Calculated properties

At the r2SCAN meta-GGA level, triclinic NaNd(SO4)2 in P-1 shows a high-frequency relative permittivity of 2.70, an ionic part of the relative permittivity of 4.99, a refractive index (RI) of 1.64, a n_max − n_min of 0.054, a sub-gap reflectivity R of 0.059 and an optical polarizability of 13.2 Å³ per formula unit. According to r²SCAN0, rhombohedral LuY(BO3)2 in R-3 has a high-frequency relative permittivity of 2.99, a frequency of the lowest-lying optic mode at the zone centre of 115 1/cm and a maximum phonon frequency ω_max at Γ (with NAC) of 1420 1/cm. At the r2SCAN meta-GGA level, sulvanite Cu3VS4 in P-43m shows a high-frequency relative permittivity of 6.84, an ionic part of the relative permittivity of 0.35, a refractive index (RI) of 2.61, a n_max − n_min of 0.000, a sub-gap reflectivity R of 0.200 and an optical polarizability of 24.5 Å³ per formula unit. According to HSE06 hybrid DFT, MgZnSe2 in Pmc21 has a high-frequency relative permittivity of 5.02, a refractive index (RI) of 2.24, a n_max − n_min of 0.030, a sub-gap reflectivity R of 0.146 and an optical polarizability of 13.3 Å³ per formula unit. In experiments on BaMg(CO3)2 (R-3m), the refractive index is 1.519 (at 589 nm, along c, 298 K, immersion). According to r2SCAN meta-GGA, norsethite BaMg(CO3)2 in R-3m (remark: has imaginary modes) has a high-frequency relative permittivity of 2.70, a refractive index (RI) of 1.64, a n_max − n_min of 0.178, a sub-gap reflectivity R of 0.059, an optical polarizability of 10.5 Å³ per formula unit and a largest ωLO among the polar modes of 1582 1/cm. At the HSE06 hybrid DFT level, orthorhombic RbCdZrF7 in Cmcm shows a high-frequency relative permittivity of 2.17, a refractive index (RI) of 1.47, a n_max − n_min of 0.018, a sub-gap reflectivity R of 0.037 and an optical polarizability of 10.8 Å³ per formula unit. At the HSE06 hybrid DFT level, PrLuO3 perovskite shows a high-frequency relative permittivity of 4.06, a refractive index (RI) of 2.02, a n_max − n_min of 0.061, a sub-gap reflectivity R of 0.113 and an optical polarizability of 8.70 Å³ per formula unit. According to HSE06 hybrid DFT, rhombohedral GaRuF6 in R-3 has a high-frequency relative permittivity of 2.59, a refractive index (RI) of 1.61, a n_max − n_min of 0.017, a sub-gap reflectivity R of 0.054 and an optical polarizability of 7.85 Å³ per formula unit. At the HSE06 hybrid DFT level, orthorhombic Ca3CrN3 in Cmcm shows a high-frequency relative permittivity of 6.52, a refractive index (RI) of 2.55, a n_max − n_min of 0.320, a sub-gap reflectivity R of 0.191 and an optical polarizability of 16.7 Å³ per formula unit. At the HSE06 hybrid DFT level, orthorhombic InTaO4 in Pnc2 shows a high-frequency relative permittivity of 4.30, a refractive index (RI) of 2.07, a n_max − n_min of 0.074, a sub-gap reflectivity R of 0.122 and an optical polarizability of 9.08 Å³ per formula unit. According to r2SCAN meta-GGA, monoclinic CaLaGa3OS6 in P2_1 has a high-frequency relative permittivity of 5.08, an ionic part of the relative permittivity of 5.85, a refractive index (RI) of 2.25, a n_max − n_min of 0.079, a sub-gap reflectivity R of 0.148 and an optical polarizability of 36.3 Å³ per formula unit. According to r²SCAN and r²SCAN+rVV10, Ba6OSe3S2 in C2/m (remark: has imaginary modes) has a high-frequency relative permittivity of 4.65, a refractive index (RI) of 2.16, a n_max − n_min of 0.003, a sub-gap reflectivity R of 0.134, an optical polarizability of 50.7 Å³ per formula unit and a largest ωLO among the polar modes of 265 1/cm. According to r²SCAN and HSE06, monoclinic La5Nb2O12 in C2/m has a high-frequency relative permittivity of 4.55, an ionic part of the relative permittivity of 15.9, a refractive index (RI) of 2.13, a n_max − n_min of 0.405, a sub-gap reflectivity R of 0.131 and an optical polarizability of 38.4 Å³ per formula unit. According to HSE06, on the structure from r²SCAN+U, Y3VO6 in Ia-3 has a high-frequency relative permittivity of 3.83. At the r²SCAN+U and HSE06 level, monoclinic ZnFeO(PO4) in Cc shows a high-frequency relative permittivity of 3.56, an ionic part of the relative permittivity of 12.5, a refractive index (RI) of 1.89, a n_max − n_min of 0.241, a sub-gap reflectivity R of 0.094 and an optical polarizability of 10.2 Å³ per formula unit. At the HSE06 hybrid DFT level, orthorhombic PtOF2 in Pca2_1 shows a high-frequency relative permittivity of 4.63, a refractive index (RI) of 2.15, a n_max − n_min of 0.404, a sub-gap reflectivity R of 0.134 and an optical polarizability of 5.91 Å³ per formula unit. According to HSE06 hybrid DFT, tetragonal Sr2Cr2OSe2F2 in I4/mmm has a high-frequency relative permittivity of 4.74, a refractive index (RI) of 2.18, a n_max − n_min of 0.229, a sub-gap reflectivity R of 0.137 and an optical polarizability of 20.9 Å³ per formula unit. In the lab, KSc(SO4)2 (phase not stated) shows a refractive index of 1.528 (single crystal, at 589 nm, in the basal plane, crystals regarded as uniaxial positive). At the HSE06 hybrid DFT level, trigonal KSc(SO4)2 in P-3m1 shows a high-frequency relative permittivity of 2.42, a refractive index (RI) of 1.56, a n_max − n_min of 0.031, a sub-gap reflectivity R of 0.047 and an optical polarizability of 13.8 Å³ per formula unit. At the r2SCAN meta-GGA level, Cs2I3O8(IO3) in P63 (remark: has imaginary modes) shows a high-frequency relative permittivity of 3.59, a refractive index (RI) of 1.90, a n_max − n_min of 0.117, a sub-gap reflectivity R of 0.096, an optical polarizability of 35.5 Å³ per formula unit and a largest ωLO among the polar modes of 848 1/cm. According to HSE06 hybrid DFT, cotunnite-type ThS2 has a high-frequency relative permittivity of 7.90, a refractive index (RI) of 2.81, a n_max − n_min of 0.009, a sub-gap reflectivity R of 0.226 and an optical polarizability of 11.3 Å³ per formula unit. At the r2SCAN meta-GGA level, orthorhombic Ca2MgP2 in Cmc2_1 shows a high-frequency relative permittivity of 7.12, an ionic part of the relative permittivity of 7.42, a refractive index (RI) of 2.67, a n_max − n_min of 0.018, a sub-gap reflectivity R of 0.207 and an optical polarizability of 18.9 Å³ per formula unit. At the HSE06 hybrid DFT level, monoclinic BaNi(SO4)2 in C2/m shows a high-frequency relative permittivity of 2.64, a refractive index (RI) of 1.62, a n_max − n_min of 0.042, a sub-gap reflectivity R of 0.057 and an optical polarizability of 13.8 Å³ per formula unit. According to r²SCAN and r²SCAN+rVV10, monoclinic PdSiS3 in C2/m has a high-frequency relative permittivity of 6.56, an ionic part of the relative permittivity of 0.96, a refractive index (RI) of 2.56, a n_max − n_min of 0.771, a sub-gap reflectivity R of 0.192 and an optical polarizability of 16.1 Å³ per formula unit. According to HSE06 hybrid DFT, tetragonal LiBaZr2F11 in I4/m has a high-frequency relative permittivity of 2.42, a refractive index (RI) of 1.56, a n_max − n_min of 0.016, a sub-gap reflectivity R of 0.047 and an optical polarizability of 14.4 Å³ per formula unit.